Computed values

[DFT-PBE] MnSc2O4 (Fd-3m): crystal density = 3.97 g/cc, signed distance to the hull of all other phases (positive above) = 40 meV per atom, atomization energy per atom = 6.42 eV atom⁻¹
[PBE+D4] In₂Te₃ (R3̄m), isolated sheet, 1L nanosheet: energy of cleavage = 0.5 J m-2
[DFT-PBE] Ge₅C₃ (P4̄3m): atomic volume = 15 A^3/atom
[DFT-r2SCAN] Li5Mg3MoO8F (R3): K0 = 104 GPa
[HSE06@PBE] cinnabar (HgS) (P3221), -2.25% biaxial strain in the (10-10) plane, other dimensions held: theoretical electronic band gap = 1.7 eV; vs observed: unstrained HgS (red HgS, P3121): band gap 2.1 eV
[r2SCAN+rVV10] SbSBr (Pnma): theoretical EP at the smallest direct gap = 0.27 eV
[DFT (LDA)] B1 VC (remark: without LO-TO splitting): maximum zone-center phonon frequency (no LO-TO splitting) = 587 cm-1
[DFT-PBEsol] B1 CaS, under 3 GPa pressure (remark: without LO-TO splitting): maximum zone-center phonon frequency (no LO-TO splitting) = 253 cm-1; vs observed: CaS (Fm-3m) at ambient pressure: highest zone-centre phonon 229 cm⁻¹ (single crystal, infrared reflection)